Computed values

monoclinic Zn<sub>2</sub>MgO<sub>3</sub> (space group Pm, monoclinic), neutral O vacancy (V<sub>O</sub>) (site 2 of 6), 24 atoms/cell
functional: DFT-r2SCAN
computed largest gap near E<sub>F</sub>: 2.124 eV
computed occupied-unoccupied gap: 2.124 eV
measured: Zn2MgO3 (alloy, P63mc): band gap 3.99 eV (film, optical transmission)

tetragonal CdBa<sub>2</sub>H<sub>6</sub> (space group I4/mmm, tetragonal)
functional: GW (G₀W₀@HSE06)
computed largest gap near E<sub>F</sub>: 2.516 eV
computed occupied-unoccupied gap: 2.516 eV

trigonal Sn<sub>2</sub>TiZr<sub>2</sub>Se<sub>10</sub> (space group P3m1, trigonal), neutral Sn on the Zr site (Sn<sub>Zr</sub>) (site 1 of 2), 45 atoms/cell
functional: r2SCANh
remark: doubtful: the step to a band edge, which was taken from another method's bands, may not hold here
computed largest gap near E<sub>F</sub>: 0.671 eV
computed occupied-unoccupied gap: 0.671 eV

rhombohedral CuK<sub>5</sub>Sb<sub>2</sub> (space group R-3m, rhombohedral)
functional: DFT-HSE06
computed largest gap near E<sub>F</sub>: 1.473 eV
computed occupied-unoccupied gap: 1.473 eV

tetragonal Al<sub>2</sub>In<sub>3</sub>As<sub>5</sub> (space group I-4m2, tetragonal)
functional: PBEsol+D3
computed largest gap near E<sub>F</sub>: 0.414 eV
computed occupied-unoccupied gap: 0.414 eV

Ca4BiTe2Br (space group I4/mmm), As substituting for Bi, 1 in 5
functional: B3LYP+SOC
computed largest gap near E<sub>F</sub>: 2.153 eV
computed occupied-unoccupied gap: 2.153 eV

trigonal Al<sub>4</sub>GaIn<sub>3</sub>P<sub>8</sub> (space group P3m1, trigonal)
functional: DFT-r2SCAN
computed largest gap near E<sub>F</sub>: 1.238 eV
computed occupied-unoccupied gap: 1.238 eV

tetragonal bismuth oxytelluride (Bi<sub>2</sub>O<sub>2</sub>Te) (space group I4/mmm, tetragonal), Pt atom occupying a Bi lattice site (Pt<sub>Bi</sub>), substitution level 1/10
functional: r2SCAN+rVV10
computed largest gap near E<sub>F</sub>: 1.115 eV
computed occupied-unoccupied gap: 0.000 eV

rhombohedral scandium fluoride (ScF<sub>3</sub>) (space group R-3c, rhombohedral), neutral F vacancy (V<sub>F</sub>), 32 atoms/cell
functional: DFT-HSE06
remark: doubtful: a hybrid seldom loses a moment, so this one has probably kept a false state from its start
computed largest gap near E<sub>F</sub>: 7.514 eV
computed occupied-unoccupied gap: 0.000 eV
total spin magnetic moment of the cell: 0.000 μB
largest single-site spin moment (m<sub>max</sub>): 0.000 μB

trigonal AgFrGeF<sub>6</sub> (space group P312, trigonal), neutral F self-interstitial (F<sub>i</sub>), 27 atoms/cell
functional: r2SCANh
computed largest gap near E<sub>F</sub>: 3.614 eV
computed occupied-unoccupied gap: 1.126 eV
total spin magnetic moment of the cell: 1 μB
largest single-site spin moment (m<sub>max</sub>): 0.324 μB

Pb8SSe7 (space group Pmmm), neutral Pb vacancy (site 2 of 4), 32-atom cell
functional: DFT-HSE06
computed largest gap near E<sub>F</sub>: 0.823 eV
computed occupied-unoccupied gap: 0.000 eV

theta-alumina, Re atom occupying an Al lattice site (Re<sub>Al</sub>) (4-fold site), 6.25% Re doping
functional: GW (G₀W₀@r2SCAN)
computed largest gap near E<sub>F</sub>: 3.851 eV
computed occupied-unoccupied gap: 3.851 eV
measured: undoped Al2O3 (θ, C2/m): band gap 7.4 eV

tetragonal Ga<sub>2</sub>S<sub>2</sub>Te (space group I4<sub>1</sub>md, tetragonal), Al atom occupying a Ga lattice site (Al<sub>Ga</sub>), substitution level 1/12
functional: N12
computed largest gap near E<sub>F</sub>: 2.155 eV
computed occupied-unoccupied gap: 2.155 eV

monoclinic Hf<sub>4</sub>SSe<sub>7</sub> (space group Pm, monoclinic), neutral Hf self-interstitial (Hf<sub>i</sub>), 24 atoms/cell
functional: r2SCAN+D3(BJ)-ATM
computed largest gap near E<sub>F</sub>: 0.204 eV
computed occupied-unoccupied gap: 0.000 eV

orthorhombic Y<sub>2</sub>S<sub>2</sub>Se (space group Immm, orthorhombic), As atom occupying a S lattice site (As<sub>S</sub>), substitution level 1/14
functional: HISS
remark: doubtful
computed largest gap near E<sub>F</sub>: 1.374 eV

orthorhombic CdBa<sub>2</sub>Se<sub>3</sub> (space group Pnma, orthorhombic), In atom occupying a Cd lattice site (In<sub>Cd</sub>), substitution level 1/8
functional: r2SCAN+rVV10
computed largest gap near E<sub>F</sub>: 1.589 eV
computed occupied-unoccupied gap: 0.000 eV

orthorhombic SnSiO<sub>4</sub> (space group Cmmm, orthorhombic)
functional: DD-r2SCANH
computed largest gap near E<sub>F</sub>: 5.591 eV
computed occupied-unoccupied gap: 5.591 eV

rhombohedral cesium nickel fluoride (CsNiF<sub>3</sub>) (space group R3m, rhombohedral)
functional: DD-r2SCANH
computed largest gap near E<sub>F</sub>: 9.431 eV
computed occupied-unoccupied gap: 9.431 eV
largest single-site spin moment (m<sub>max</sub>): 1.830 μB
measured: CsNiF3 (P63/mmc): ordered moment 2.26 μB (for Ni, neutron diffraction)

Ca2Ti3O8 (space group C2/m)
functional: DFT-HSE06
computed largest gap near E<sub>F</sub>: 4.413 eV
computed occupied-unoccupied gap: 4.413 eV

orthorhombic TaYN<sub>2</sub>O (space group Pmc2<sub>1</sub>, orthorhombic), neutral O vacancy (V<sub>O</sub>), 40 atoms/cell
functional: DFT-r2SCAN
computed largest gap near E<sub>F</sub>: 1.474 eV
computed occupied-unoccupied gap: 0.936 eV
measured: undoped TaYN2O (alloy, Pnma): band gap 2.1 eV (diffuse reflectance)

monoclinic In<sub>8</sub>PAs<sub>7</sub> (space group Pm, monoclinic)
functional: DFT-HSE06
computed largest gap near E<sub>F</sub>: 0.508 eV
computed occupied-unoccupied gap: 0.508 eV

RaGa2SiSe6 (space group P1), neutral Se vacancy (site 2 of 6), 30-atom cell
functional: DFT-HSE06
computed largest gap near E<sub>F</sub>: 2.942 eV
computed occupied-unoccupied gap: 2.942 eV

ilmenite-type calcium stannate
functional: vdW-DF3-opt2
computed largest gap near E<sub>F</sub>: 2.946 eV
computed occupied-unoccupied gap: 2.946 eV
measured: band gap 4.4 eV (powder, optical absorption)

monoclinic Al<sub>3</sub>In<sub>4</sub>P<sub>5</sub>Sb<sub>2</sub> (space group Cm, monoclinic)
functional: GW (G₀W₀@HSE06)
computed largest gap near E<sub>F</sub>: 1.369 eV
computed occupied-unoccupied gap: 1.369 eV